DFT results

r2SCAN+rVV10 run on monoclinic Ca₆TeSe₅ (C2/m, No. 12) finished: minimum Ca–Se interatomic distance = 2.90 Å, minimum Ca–Te interatomic distance = 3.08 Å
r2SCAN run on orthorhombic MgSc₂S₄ (Pbam, No. 55) finished: calculated band gap = 1.1 eV; vs experiment: MgSc2S4 (Fd-3m): band gap 3.0 eV (powder, 300 K, optical)
r2SCAN run on monoclinic Mn₄Se₃S₂ (C2/m, No. 12) finished: ρλ product along the least favorable axis = 61.9 ×10⁻¹⁶ Ω m²
r2SCAN+rVV10 run on orthorhombic BiSeI (Pnma, No. 62), T/K = 600 finished: κ_lat (b axis) = 1.0 W m⁻¹ K⁻¹
strained cells' levels (r2SCAN, without spin-orbit coupling) run on triclinic SiAsS (P1̄, No. 2) finished: hole deformation potential = 3.1 eV
r2SCAN run on orthorhombic LaYCo₂ (Amm2, No. 38) finished: stiffness matrix element C44 = 27.3 GPa, stiffness matrix element C55 = 24.2 GPa, stiffness matrix element C66 = 26.6 GPa
r2SCAN run on Ca3ZnO4 (Cmmm) finished: G-modulus = 58.5 GPa, Young modulus = 152 GPa, Poisson coefficient = 0.30, mass density = 4.08 g/cm^3, bulk modulus = 126 GPa, A^U = 0.85
r2SCAN+rVV10 run on a-SiC:H (64 at.% Si, 11 at.% C and 25 at.% H, density 2.160 g/cm³) (remark: a learned potential made the glass; the alloy has partly unmixed; this method failed its lab check; its conductivities tend to be low) finished: diffuson thermal conductivity (Allen-Feldman) at room temperature = 0.620 W m⁻¹ K⁻¹, heat diffusivity at room temperature = 0.353 mm²/s
r2SCAN run on cubic TaCu₃Po₄ (P4̄3m, No. 215), temperature: 900, carriers: electrons, doping: 19 finished: longitudinal elastic constant c_l (input to AMSET) = 58 GPa
r2SCAN+U run on BiCoRuO6 (P312) finished: magnitude of the Ru spin magnetic moment with spin-orbit coupling = 1.22 μB, net spin magnetic moment including spin–orbit interaction = 2.07 μB per formula unit
r2SCAN run on tetragonal Ta₄GeB (P4/mcc, No. 124) finished: bulk modulus = 232 GPa
r2SCAN+rVV10 run on C16H12FeN8 (C2/c) finished: average volume per atom = 10 Å³/atom
r2SCAN+rVV10 run on triclinic C₁₄H₃₄N₄O₄ (P1̄, No. 2) finished: average C Bader charge = 0.38 e, average H Bader charge = 0.15 e, average O Bader charge = -1.24 e, average N Bader charge = -1.34 e
r2SCAN run on Fe6GeB2 (C2/m), (110) surface finished: E_vac − E_F = 4.8 eV
HSE06 run on tetragonal CaCoCmO₄ (I4mm, No. 107) finished: calculated minimum direct band gap = 2.72 eV, calculated band gap including spin-orbit coupling = 2.34 eV
r2SCAN+rVV10 run on monoclinic IrCl₄F₆ (P2₁/c, No. 14) finished: stiffness matrix element C46 = 0.0 GPa
r2SCAN run on orthorhombic Lu₂Ni₂In (Cmmm, No. 65) finished: ε_2^inter(0.5 eV) = 70, ε_2^inter(0.75 eV) = 45, ε_2^inter(1 eV) = 28, ε_2^inter(1.25 eV) = 22, ε_2^inter(1.5 eV) = 23, ε_2^inter(2 eV) = 14
rVV10 run on triclinic C₉F₅N (P1̄, No. 2) finished: bulk modulus = 11 GPa
r2SCAN run on rhombohedral Sc₄Hf₃NbN₈ (R3̄m, No. 166) finished: visible light transmittance of a 10 nm film = 77 %, hyperbolic bandwidth = 0.00 eV, mean ε2 over 800–2500 nm (interband only, no Drude term) = 25
r2SCAN+rVV10 run on orthorhombic Hf₃CBi₂ (Immm, No. 71) finished: stiffness matrix element C44 = 23.1 GPa, stiffness matrix element C55 = 17.7 GPa, stiffness matrix element C66 = 43.1 GPa
r2SCAN with spin–orbit coupling run on cubic Ta₃Fe₃N (Fd3̄m, No. 227) finished: Ta orbital magnetic moment (spin quantization axis along a) = 0.019 μB
r2SCAN+rVV10 run on monoclinic Ba₂CaIn₂P₄ (C2/m, No. 12), T/K = 600 finished: 50% quantile of the κ_L-weighted phonon frequency distribution = 42 cm^-1, 90% quantile of the κ_L-weighted phonon frequency distribution = 118 cm^-1
GW (G0W0 from r2SCAN) run on Ca2VN3 (C2/c) finished: VBM quasiparticle weight Z = 0.74, quasiparticle weight at the conduction band minimum = 0.74
r2SCAN run on rhombohedral Ce₂Fe₁₂Co₅ (R3̄m, No. 166) finished: ρλ product along the least favorable axis = 18.4 ×10⁻¹⁶ Ω m², spin polarization of the current = 77 %
HSE06 run on monoclinic RbBeBr₃ (C2/m, No. 12) finished: calculated band gap = 6.0 eV
r2SCAN+rVV10 run on monoclinic PtPBr₂ (Cm, No. 8) finished: calculated band gap including spin-orbit coupling = 0.00 eV
r2SCAN with the coupling to phonons run on ScHf5N6 (C2/m) finished: electronic heat capacity coefficient γ_el (r2SCAN functional) = 13.11 mJ/(mol K²)
r2SCAN run on orthorhombic La₂PtCu (Pmc2₁, No. 26) finished: La-5d N(E_F) per eV per La atom = 1.20, La-4f N(E_F) per eV per La atom = 0.11, Pt-5d N(E_F) per eV per Pt atom = 0.14, Cu-3d N(E_F) per eV per Cu atom = 0.067
r2SCAN run on cubic PuB₁₂ (Fm3̄m, No. 225) finished: formation energy relative to the convex hull = 0.0 meV/atom, cohesive energy E_c = 6.24 eV atom⁻¹, mass density = 5.94 g/cm^3, energy of formation including the spin-orbit interaction = -0.280 eV atom⁻¹; vs experiment: density 5.842 g/cm³ (fcc)
r2SCAN run on hexagonal TaC (P6₃/mmc, No. 194), (101̄0) face finished: surface energy per unit area = 2.5 J/m2; vs experiment: TaC (phase not stated): mean surface energy 1.29 J/m² (1373 K)
r2SCAN run on tetragonal MnPt₂Cu (I4/mmm, No. 139) finished: Mn 3d orbital occupancy per atom = 5.5, DOS-weighted average of E − E_F over occupied Mn 3d states = -2.98 eV, Pt 5d orbital occupancy per atom = 9.1, DOS-weighted average of E − E_F over occupied Pt 5d states = -3.35 eV, Cu 3d orbital occupancy per atom = 9.8, DOS-weighted average of E − E_F over occupied Cu 3d states = -2.41 eV
MS-PBEl run on cubic Fe₃PdC (Pm3̄m, No. 221) finished: formation enthalpy = 0.1 eV atom⁻¹